According to DD-RSH-CAM, the point defect Be_B in quartz-type BAsO4 in P3121, trigonal (remark: further charges may be stable) has an acceptor ionization energy (0/−) of 2.93 eV and a (0/−) defect level below the bottom of the conduction band of 6.05 eV.
At the r²SCAN level, the sodium scandium indium selenide Na2ScInSe4 in P2/m, monoclinic shows a bulk modulus of 45 GPa.
At the r²SCAN level, intermetallic Y2Zn2Al in Immm, orthorhombic shows an imaginary part of the interband dielectric function at 0.5 eV of 48, an imaginary part of the interband dielectric function at 0.75 eV of 48, an imaginary part of the interband dielectric function at 1 eV of 39, an imaginary part of the interband dielectric function at 1.25 eV of 27, an imaginary part of the interband dielectric function at 1.5 eV of 25 and an imaginary part of the interband dielectric function at 2 eV of 15.
According to r²SCAN, the terbium nickel carbide TbNiC2 in Amm2, orthorhombic has a ħω_p,a of 4.5 eV, a Drude plasma frequency along b of 2.5 eV and a ħω_p,c of 1.9 eV.
At the r2SCAN+SOC level, the point defect Hf_Ta[0] (next to 4 Hf, 4 Si and 7 Ta) in hafnium tantalum silicide HfTa3Si2 in Fmm2, orthorhombic (supercell size: 36 atoms) shows an electronic density of states near the Fermi level (within about 0.4 eV) of 0.507 states/eV per atom.
At the r²SCAN level, intermetallic LaRhCuSn2 in P21/m, monoclinic shows an imaginary part of the interband dielectric function at 0.5 eV of 54, an imaginary part of the interband dielectric function at 0.75 eV of 39, an imaginary part of the interband dielectric function at 1 eV of 26, an imaginary part of the interband dielectric function at 1.25 eV of 20, an imaginary part of the interband dielectric function at 1.5 eV of 17 and an imaginary part of the interband dielectric function at 2 eV of 11.
According to PET-OMat-S (machine-learned potential), the point defect Mo_Cr in L21 CrCo2Ga (1/8 substitution) has an energy of substitution of 0.01 eV.
At the r²SCAN level, α-Zr2O(PO4)2 shows a m_e* of 2.00 m_0.
According to r2SCAN with HSE06 band edges, the point defect Ge_Al in aluminum fluoride AlF3 in P4/nmm, tetragonal (2c site (0.25, 0.25, 0.09)) has a (+/−) defect level above the top of the valence band of 5.84 eV and a (+/−) defect level below the bottom of the conduction band of 4.19 eV.
At the r²SCAN level, CeSi3N5 in P212121 (at 300 K) shows a lattice contribution to the thermal conductivity of 7.4 W m-1 K-1, a lattice thermal conductivity κ_l in the absence of isotopic disorder of 7.4 W m-1 K-1, a phonon thermal conductivity for a grain size of 100 nm of 4.1 W m-1 K-1, a thermal diffusivity α (lattice only) of 3.5 mm²/s, a volumetric heat capacity at constant volume of 2.13 MJ/(m³ K) and an anharmonic phonon linewidth as a percentage of phonon frequency (weighted by heat capacity) of 0.90.
According to r2SCAN+rVV10, ordered CdTe0.2Se0.8 in P3m1, trigonal has a mass per unit volume of 5.64 g/cm3, an energy above the convex hull of competing phases of 12 meV per atom and a cohesion energy of 2.67 eV per atom.
According to r2SCAN+DMFT at 600 K with a fixed double counting, Hf2Nb2Fe7Rh in R3m (double counting: fixed, bands: r2scan, kelvin: 600) has a share of the density of states projected onto magnetic ions at the poorer gap edge in dynamical mean-field theory (0 if there is no gap or a wide band sets it) of 0.00 %.
According to r2SCAN shifted to the HSE06 gap, the barium gallium oxide Ba4Ga2O7 in P21/c, monoclinic has an E_onset (direct absorption, α = 1/μm) of 5.14 eV, a computed energy difference ΔE (absorption onset minus band gap) of 0.09 eV, an E_onset (direct absorption, α = 10/μm) of 5.96 eV, a direct optical absorption coefficient α at λ = 589 nm of 0.00 per μm and a photovoltaic efficiency limit of a 0.5 μm film from direct optical transitions of 0.0 %.
At the r²SCAN level, intermetallic NiPd2Cu in R-3m, rhombohedral shows a net spin moment of 0.33 Bohr magnetons per atom.
According to r2SCAN+U, Gd2Cr2O7 in I41/a has a bulk modulus of 205 GPa.
According to LDA, ordered Cd0.75Zn0.25S0.25Se0.75 in P3m1, trigonal has a computed direct gap E_g,dir of 0.317 eV.
According to r²SCAN, Ce4Pd10In21 in C2/m has a cerium 5d occupation number per atom of 2.3, an occupied Ce 5d band center relative to the Fermi level of -2.39 eV, a cerium 4f occupation number per atom of 1.2, an occupied Ce 4f band center relative to the Fermi level of -0.44 eV, a palladium 4d occupation number per atom of 9.3 and an occupied Pd 4d band center relative to the Fermi level of -3.34 eV.
According to PBEsol, Fe5B2Ga in I4/mcm, tetragonal has a net spin moment of 1.12 Bohr magnetons per atom.
According to r2SCAN+rVV10 shifted to the HSE06 gap, C18H14BrNO2S in P-1, triclinic has an E_onset (direct absorption, α = 1/μm) of 3.93 eV, a computed energy difference ΔE (absorption onset minus band gap) of 0.02 eV, an E_onset (direct absorption, α = 10/μm) of 3.96 eV, a direct optical absorption coefficient α at λ = 589 nm of 0.00 per μm and a photovoltaic efficiency limit of a 0.5 μm film from direct optical transitions of 0.1 %.
According to PET-MAD-S 1.6 (machine-learned potential), ZnGeN2 in R3m, rhombohedral has a minimum optical phonon frequency ω_min at the Γ point (imaginary modes negative) of 133.0 cm^-1, a mean κ_lat (T = 300 K) of 55.19 W m-1 K-1, a 300 K lattice thermal conductivity (LTC) transverse to the c axis of 58.97 W m-1 K-1, a phonon thermal conductivity along the c-axis at room temperature of 47.63 W m-1 K-1 and an isotopically pure lattice thermal conductivity κ_pure at room temperature, averaged over x, y and z of 64.23 W m-1 K-1.
At the r2SCAN+U level, AgVP2O7 in P21/c, monoclinic shows a shear modulus of elasticity of 45.2 GPa, a modulus of elasticity in tension of 117 GPa, a transverse contraction ratio of 0.29, a mass per unit volume of 4.19 g/cm3, an inverse volume compressibility of 91.5 GPa and an A^U of 0.91.
At the r²SCAN level, the tantalum vanadium nitride TaV2N in C2/m, monoclinic shows a mean atomic volume of 12.3 Å³ per atom.
At the Boltzmann equation in r2SCAN+rVV10, with P's mass set to 74.9 level, Ca3As2P in P-62m, hexagonal (temperature: 300, mass of: P, mass: 74.9) shows a relative coherence contribution to the lattice thermal conductivity at room temperature (BTE, r2SCAN, one element's mass changed) of 5.09 %, a four-phonon contribution to the total scattering rate of heat-carrying phonons at room temperature with one element's mass modified (BTE, r2SCAN) of 4.8 %, a phonon mean free path at 50% cumulative lattice thermal conductivity at room temperature (BTE, r2SCAN, one element's mass changed) of 37.8 nm, an a-axis lattice thermal conductivity κ_lat at room temperature with mass substitution on one element (r2SCAN, phonon BTE) of 5.87 W m-1 K-1, a phonon thermal conductivity along the b axis at room temperature from r²SCAN Boltzmann transport calculations with the mass of one atomic species modified of 5.87 W m-1 K-1 and a lattice thermal conductivity along the c axis at room temperature (BTE, r2SCAN, one element's mass modified) of 5.88 W m-1 K-1.
According to r²SCAN, the molybdenum manganese carbide MoMnC in Pmn21, orthorhombic has a mean atomic volume of 11.6 Å³ per atom.
According to r2SCAN+rVV10, Hg2AsF6 in C2/m, monoclinic has a mercury 5d occupation number per atom of 10, an occupied Hg 5d band center relative to the Fermi level of -5.90 eV, an arsenic 4s occupation number per atom of 0.6, an occupied As 4s band center relative to the Fermi level of -11.96 eV, an arsenic 4p occupation number per atom of 0.9 and an occupied As 4p band center relative to the Fermi level of -8.19 eV.
According to PBEsol+DMFT, full-Heusler Co2FeAl (under uniaxial strain of +1.5% in the [111] direction, other dimensions fixed) has a largest screened d-shell local moment in the paramagnetic phase of 2.582 μB and a maximum instantaneous local moment of a d shell of 2.789 μB.
According to r2SCAN shifted to the HSE06 gap, the lead bismuth tantalum oxide Pb2BiTaO6 in R-3, rhombohedral has a long-wavelength refractive index of 2.49, a high-frequency relative permittivity of 6.18, a n(589 nm) of 2.62, a long-wavelength refractive-index anisotropy of 0.011, a birefringence (λ = 589 nm) of 0.024 and a V-number of 15.
According to r2SCAN+rVV10, Tl2CeNp2S6 in C2/m (remark: One compound that might be among its lowest competing phases, CeNpS3 (from Alexandria, space group Pnma, with 20 atoms in its primitive cell), went uncalculated, so the energy above the hull may be too low) has an E_above_hull of 67 meV per atom.
At the r2SCAN+rVV10 with HSE06 band edges level, the point defect Mg_Ga in ordered Ga0.25Al0.75Sb in P-43m, cubic (in the growth regime where the defect forms most readily) shows a formation energy (E_F = E_g/2) of 0.38 eV.
According to r²SCAN, Cu2CdSiSe2S2 in C2, monoclinic has a highest longitudinal piezoelectric constant e of 0.25 C/m², a maximum d_33 over all directions of 3.1 pC/N, a maximum shear piezoelectric coefficient d of 6.7 pC/N, a hydrostatic charge coefficient d_h (absolute value) of 0.3 pC/N, a maximum longitudinal piezoelectric voltage coefficient of 33.7 mV m/N and a maximum thickness-mode electromechanical coupling coefficient k_t² of 0.5 %.
According to r²SCAN, intermetallic Mg3Al8 in C2/m, monoclinic has a Bader partial charge averaged over Mg sites of 1.53 e and a Bader partial charge averaged over Al sites of -0.57 e.
At the r²SCAN level, intermetallic Hf4Al3 in P6/mmm, hexagonal shows a plasma energy ħω_p of 3.5 eV, a root-mean-square Fermi velocity of 0.52 ×10⁶ m/s, a N(E_F) for both spins of 0.33 per eV per atom, a λ_ep of 0.20, a λ_tr of 0.23 and a median phonon energy weighted by α_tr²F(ω)/ω of 15 meV.